First-principles data

Calculations on CsBaInF6 (Imma) with r²SCAN yield an energy above hull of 55 meV/atom, a cohesive energy of 4.48 eV/atom and a density of 4.48 g/cm³.
Calculations on Ca2NiPtN (P4/mmm) with r²SCAN yield a sizes of spin moments (with spin-orbit coupling, Ni) of 0.50 μB.
With r²SCAN, we obtain for BaAgRhF6 (P312) a mean Bader basin volume (Ag) of 20.7 Å³, a mean Bader basin volume (Ba) of 27.0 Å³, a mean Bader basin volume (Rh) of 12.0 Å³ and a mean Bader basin volume (F) of 15.8 Å³.
Calculations on Y2AlGe (P21/m) with r²SCAN yield a mean energy of a set of vacancies of 2.19 eV.
Calculations on Pr6Fe13Tl (I4/mcm) with r²SCAN yield a field gradient Vzz (Tl) of -8.80 ×10²¹ V/m² and a field gradient's asymmetry (Tl) of 0.00.
Calculations on CaCu4SbAs (Cmmm) (P = 12 GPa) with MACE-MPA-0 (machine-learned potential) yield a volume of 15.4 Å³ per atom.
Calculations on HgBeTe2 (I-42d) with HSE06 with spin-orbit coupling, on the junction's k-mesh yield a computed band gap of the junction's crystal, with spin-orbit coupling of 1.53 eV.
Calculations on F-43m InP(100) on Pm-3m KMnF3(100) with r2SCAN+rVV10 with HSE06 band edges yield a valence offset (film less substrate) of 1.23 eV and a conduction offset (film less substrate) of -2.46 eV.
With HSE06+D3(BJ), we obtain for Pd3TeSe5 (R3) a density of states within about 0.2 eV of the Fermi level of 0.293 states/eV per atom.
Calculations on Cs2PaI4Br2 (C2/m) with r2SCAN+rVV10 yield an energy above hull of 9 meV/atom, a cohesive energy of 3.56 eV/atom, a density of 4.97 g/cm³ and a formation energy with spin-orbit coupling of -1.644 eV/atom.
With r2SCAN shifted to the HSE06 gap, we obtain for Na3NdY2S6 (C2/m) a refractive index at long wavelengths of 2.21, an electronic permittivity of 4.89, a refractive index at 589 nm of 2.32, a birefringence at long wavelengths of 0.112, a birefringence at 589 nm of 0.137 and a Abbe number of 15.
With r2SCAN+U, we obtain for Mn3Fe8O16 (Ama2) a volume of 11.0 Å³ per atom.
Calculations on Na2GeN2 (I4/mmm) with GGA-PBEsol yield a lowest optical phonon at the zone centre (negative if imaginary) of 96.50 cm⁻¹.
With HSE06 + SOC, we obtain for CB electrons in Pt2NiGe (Fmmm) a highest power factor over relaxation time (300 K) of 1.7 ×10¹⁰ W/(m K² s), a highest power factor over relaxation time (600 K) of 3.5 ×10¹⁰ W/(m K² s) and a highest power factor over relaxation time (900 K) of 6.3 ×10¹⁰ W/(m K² s).
With r2SCAN+rVV10, we obtain for Cs4OIBr (P21/m) a mean Bader charge (Cs) of 0.77 e, a mean Bader charge (O) of -1.42 e, a mean Bader charge (I) of -0.83 e and a mean Bader charge (Br) of -0.83 e.
Calculations on Sr2PbO4 (010) (Pbam) (O termination above Sr) with r²SCAN yield an outer atoms move out from slab middle (O) of -0.09 Å.
Calculations on Rh2Ga9 (Pc) with r²SCAN yield an interband ε2 (0.5 eV) of 59, an interband ε2 (0.75 eV) of 44, an interband ε2 (1 eV) of 39, an interband ε2 (1.25 eV) of 40, an interband ε2 (1.5 eV) of 40 and an interband ε2 (2 eV) of 36.
Calculations on Cs2UOCl5 (I4mm) with r2SCAN+U yield an electron density of states mass of 14 m_e, an effective density of conduction states at 300 K of 1.4e+21 per cm³, a distance to the next conduction band of its spin of 0.00 eV, a distance to the conduction bottom of the other spin of 0.52 eV, a hole density of states mass of 25 m_e and an effective density of valence states at 300 K of 3.1e+21 per cm³.
With r²SCAN, we obtain for Zn2CdS2Se (Cmc21) an energy of formation of -0.90 eV per atom.
Calculations on Rb3Na2I5 (Immm) with r2SCAN+D3(BJ)-ATM yield a volume of 40.7 Å³ per atom.
Calculations on Ru2Si (Pnma) with r²SCAN yield a percent change of axes for 1 percent of volume (a) of 0.44, a percent change of axes for 1 percent of volume (b) of 0.29 and a percent change of axes for 1 percent of volume (c) of 0.27.
Calculations on Hf2VTiN4 (Pmm2) with mBEEF yield a computed band gap of 0.00 eV.
With r²SCAN, we obtain for pyrostilpnite (Ag3SbS3) an energy of formation of -0.22 eV per atom. In the lab, Ag3SbS3 (R3c) shows a formation enthalpy of -141 kJ/mol (powder, 298 K, EMF with solid electrolyte).
With r2SCAN+rVV10 with HSE06 band edges, we obtain for Cmcm NiB(010) on P42/nmc HfO2(001) (remark: this method failed a lab check: a barrier's change between two metals on one substrate) an electron barrier of 2.06 eV and a hole barrier of 4.24 eV.
With r2SCAN+rVV10 with HSE06 band edges, we obtain for H at an interstitial site (H_i) in MgCd2Te3 (Cc) (growth conditions most conducive to defect formation) a formation energy with Fermi level at valence band top (charge +1) of 1.03 eV and a formation energy with Fermi level at valence band top (charge -1) of 3.21 eV.
Calculations on HfTi3CN2 (P1) (ε = -2.4% along [100], all other strain components zero) with HSE06 yield a density of states within about 0.4 eV of the Fermi level of 0.243 states/eV per atom, an energy relative to the unstrained cell of 9.043 meV/atom and a uniaxial stress, positive in tension of -10.76 GPa.
With r²SCAN, we obtain for La3Pd4Ge4 (Immm) a unscreened plasma energy of free electrons of 3.43 eV, a least unscreened plasma energy over polarisations of 2.63 eV, a lowest plasmon of 12.70 eV, a sunlight absorbed by an opaque piece of 48 %, a daylight through a 10 nm film of 43 % and a width of hyperbolic range of 0.00 eV.
Calculations on Sr3Sn2MoO9 (C2/m) with HSE06 yield a sizes of the largest moments within atomic spheres (Mo) of 1.06 μB.
With r²SCAN, we obtain for La3IrAu (P-1) a resistivity times mean free path along worst axis of 35.7 ×10⁻¹⁶ Ω m².
With r²SCAN, we obtain for Hf3Ni2Ir (Cmmm) a mean Bader charge (Hf) of 1.53 e, a mean Bader charge (Ni) of -1.30 e and a mean Bader charge (Ir) of -2.01 e.
Calculations on Rh2Zn3 (P4/m) with r²SCAN yield a field gradient Vzz (Rh) of -2.60 ×10²¹ V/m² and a field gradient's asymmetry (Rh) of 0.04.
With r²SCAN, we obtain for Sc3HfZr2 (Pmmn) a plasma frequency of 2.88 eV, a rms Fermi velocity of 2.47 ×10⁵ m/s, a resistivity times mean free path of 15.9 ×10⁻¹⁶ Ω m², a lowest plasma frequency of 2.42 eV, a highest plasma frequency of 3.38 eV and a resistivity times mean free path along best axis of 12.0 ×10⁻¹⁶ Ω m².